Simulation summary

[r2SCAN+U] low-temperature 2H-barium manganese trioxide: atomic volume = 13.8 Å^3/atom [measured: volume = 13.46 Å³/atom (diffraction)]
[r²SCAN] MoSCl (F-43m): atomic volume = 19.4 Å^3/atom
[r2SCAN+rVV10] chalcopyrite MgSnAs2 (I-42d): atomic volume = 27.3 Å^3/atom
[r²SCAN] thallium manganese titanium selenide Tl2Mn2TiSe4 (C2/m): atomic volume = 24.4 Å^3/atom